DFT results

Within HISS, trigonal MnLaSbO₆ in P312 (-2% biaxial strain parallel to (0001)) is found to have a maximum site-projected spin moment of 2.774 μB.
Within r2SCAN, La2ZnIrO6 in P21/c (at 5 GPa) is found to have a maximum site-projected spin moment of 0.635 μB. As measured, La2ZnIrO6 (monoclinic double perovskite, P21/c) at ambient pressure has an ordered moment of 0.87 μB (for Ir, 1.8 K, neutron powder diffraction).
monoclinic TiCsSe₂ in C2/c (-3% biaxial strain parallel to (100)) was studied in LAK, where its maximum site-projected spin moment equals 0.884 μB.
trigonal MnCuNaTeSe in P3m1 (SL with (m, n) = (1, 1)) was studied in HSE06, where its maximum site-projected spin moment equals 4.474 μB.
Within HISS, trigonal BiOsBaO₆ in P312 is found to have a maximum site-projected spin moment of 0.833 μB.
Within r2SCAN, trigonal RuAgRbCl₆ in P312 (with the lattice vectors of KAgRuCl₆) is found to have a maximum site-projected spin moment of 1.317 μB.
rhombohedral cobalt metagermanate in R32 was studied in r2SCAN+rVV10, where its maximum site-projected spin moment equals 2.589 μB. Measurements on CoGeO3 (C2/c) find an ordered moment of 4.39 μB (single crystal, for Co, 3 K, single-crystal neutron diffraction).
Within LDA+U, trigonal Sn₂MnBa₃O₉ in P3̄m1 is found to have a maximum site-projected spin moment of 3.002 μB.
Within BEEF-vdW, Nb7Ni in Im-3m (on the lattice of V7Ni) is found to have a maximum site-projected spin moment of 0.000 μB, a Poisson's ratio νH in the Hill approximation of 0.361, a speed of sound (longitudinal, polycrystalline) of 7.418 km/s, a vt (polycrystal) of 3.461 km/s and a Debye temperature ΘD from the average sound velocity of 492.8 K.
Within PBEsol+SOC, Sr3PbCu2O6 in C2 is found to have a maximum site-projected spin moment of 0.000 μB.
trigonal MnCaF₆ in P312 was studied in vdW-DF-cx, where its maximum site-projected spin moment equals 2.649 μB.
tetragonal MoCs₂F₅ in P4/mmm was studied in LDA, where its maximum site-projected spin moment equals 2.368 μB.